Computed values

Compound & Space group & System & experimental value & Functional & Remark & Result \\
\hline
cubic BAs & F-43m, No. 216 & - & band gap 1.8 eV (approximate value) & GFN1-xTB (tight binding) & - & calculated band gap 1.25 eV \\
rhombohedral Sb & R-3m & at 2 GPa & - & DFT-LDA & doubtful & density of states within about 0.2 eV of the Fermi level 0.086 states/eV per atom \\
Cs$_{2}$NaLaP$_{2}$ & Ibam, No. 72 & - & - & r²SCAN & - & density 3.74 g/cm³; energy above competing phases -2 meV/atom; cohesive energy 3.04 eV/atom \\
LaNi$_{2}$Ga$_{2}$ & I4/mmm, No. 139 & - & - & r²SCAN & - & spin polarisation of the current, negative for the minority spin 0.0 % \\
HfGePo$_{2}$Te$_{2}$ & Cm, No. 8 & - & - & vdW-DF-cx & - & density 8.65 g/cm³; states at Fermi level 0.02 per eV per atom \\
W$_{2}$Ni$_{2}$OsSi & Cmcm, No. 63 & - & - & r²SCAN & - & formation energy -0.21 eV per atom \\
KSnF$_{3}$ & Pnma, No. 62 & - & - & r²SCAN & - & net magnetic moment 0.00 μB per atom \\
NdRhSb & Pnma, No. 62 & - & - & r²SCAN & - & density 9.04 g/cm³; energy above competing phases -43 meV/atom; states at Fermi level 0.59 per eV per atom \\
(010)-oriented TiGe$_{2}$ surface & Immm, No. 71 & 5.3 Å film & - & optB86b-vdW & - & work function 4.43 eV \\
Ba$_{2}$MnReO$_{6}$ & R-3m, No. 166 & - & - & r²SCAN & - & formation energy -2.48 eV per atom \\
ordered CuS$_{0.5}$Te$_{0.5}$ & P4mm, No. 99 & freestanding sheet, 3 layers & - & PBE+D3 & - & cleavage energy 0.81 J/m² \\
NiAs-type ScTe & - & +2.4% uniaxial strain along [0001], other dimensions held & - & r²SCAN & - & lowest optical phonon at the zone centre (negative if imaginary) 113.7 cm⁻¹ \\
GeTeO$_{4}$ & Cmmm, No. 65 & - & - & MS2 & - & hole mass (harmonic mean over directions) 0.539 m_e \\
CuB6S3 & #148 & - & - & GGA-PBE & - & density 3.05 g/cm³; energy above competing phases 206 meV/atom; cohesive energy 5.03 eV/atom \\
Heusler ZrCu$_{2}$Al & - & - & - & GGA-PBEsol & without LO-TO splitting & highest zone-center phonon frequency 264 cm⁻¹ \\
Tl$_{2}$SiF$_{6}$ & Fm-3m, No. 225 & - & - & HSE & - & calculated band gap 6.12 eV \\
ThCr2Si2-type LuIr$_{2}$Si$_{2}$ & I4/mmm, No. 139 & - & - & r²SCAN+rVV10 & - & net magnetic moment 0.00 μB per atom \\
ordered Mg$_{0.5}$Zn$_{0.5}$Se & P3m1, No. 156 & - & - & revPBE & - & hole mass (harmonic mean over directions) 0.363 m_e; shear modulus (Hill average) 18.10 GPa; Young's modulus (Hill average) 47.92 GPa; elastic constant C11 70.27 GPa; elastic constant C12 35.11 GPa \\
MoSi2-type OsAl$_{2}$ & - & - & a = 3.162, c = 8.302 Å & GGA-PBEsol & - & lattice constant a 3.156 Å; lattice constant c 8.288 Å; density 9.825 g/cm³; mean distance to the nearest neighbour 2.603 Å; shortest distance from Os to its first shell of neighbours 2.603 Å; longest distance from Os to its first shell of neighbours 3.156 Å \\
antifluorite Li$_{2}$Se & - & - & a = 6.02 Å (anti-fluorite, 298 K), density 2.91 g/cm³ & GGA-PBEsol & - & lattice constant a 5.946 Å; density 2.933 g/cm³; mean distance to the nearest neighbour 2.575 Å; mean distance from Se to its 8 nearest neighbours 2.575 Å \\
BaCuPbO4 & I4mm & +0.75% biaxial strain in the (100) plane & - & GGA-PBEsol & doubtful & mean in-plane stress, positive in tension 1.211 GPa \\
TcIr$_{4}$PtBe$_{4}$ & P4/mmm, No. 123 & - & - & GGA-PBEsol & - & volume 11.4 Å³ per atom \\
Ti$_{2}$CN & R-3m, No. 166 & neutral Ti vacancy, under +1.5% of biaxial strain in the (0001) plane ({111} on the underlying cubic axes), 28-atom cell, from the pure elements & - & DFT-LDA & - & formation energy 6.46 eV \\
FePdOCl$_{3}$ & Cm, No. 8 & - & - & r²SCAN+U+rVV10 & - & largest atomic moment 3.59 μB; magnetisation 0.00 T; lead of parallel spins over the best other order -225.3 meV per magnetic atom \\
TaRhGe & F-43m, No. 216 & - & - & HSE & - & calculated least direct gap 2.24 eV \\
rucklidgeite (PbBi$_{2}$Te$_{4}$) & - & - & band gap 0.23 eV (an indirect gap, at 17 K, by angle-resolved photoemission, on a single crystal) & HSE & - & calculated band gap 0.94 eV \\
Y$_{2}$Pd$_{2}$H & P4/mmm, No. 123 & - & - & a learned potential, quasi-harmonic to first order, on a structure that the potential relaxed and DFT didn't & - & mean linear thermal expansion at 300 K by a learned potential 13.0 10⁻⁶/K; mean linear thermal expansion from 300 to 1000 K by a learned potential 14.1 10⁻⁶/K; mean Grüneisen parameter at 300 K by a learned potential 1.89; thermal pressure coefficient at 300 K by a learned potential 3.82 MPa/K; thermal expansion along a at 300 K by a learned potential 12.8 10⁻⁶/K; thermal expansion along b at 300 K by a learned potential 12.8 10⁻⁶/K \\
LiCaSb & Pnma, No. 62 & - & - & DD-r²SCANH with spin-orbit coupling & - & excess of the least direct gap over the band gap by DD-r2SCANH 0.00 eV \\
6H-SiC & P6$_{3}$mc, No. 186 & neutral C vacancy (site 2 of 3), 48-atom cell, C-rich & - & PET-OMAD-S (machine-learned potential) & - & formation energy 3.32 eV \\
Ni$_{2}$SiP$_{3}$ & P2$_{1}$, No. 4 & - & - & r²SCAN & - & density 4.82 g/cm³; energy above competing phases 136 meV/atom; cohesive energy 4.31 eV/atom; states at Fermi level 0.24 per eV per atom \\
magnesium manganese tungsten oxide (Mg2MnWO6) & #14 & - & - & r²SCAN+U & - & net magnetic moment 0.00 μB per atom \\
CaCdCr$_{4}$Te$_{8}$ & F-43m, No. 216 & - & - & r²SCAN & - & volume 29.7 Å³ per atom \\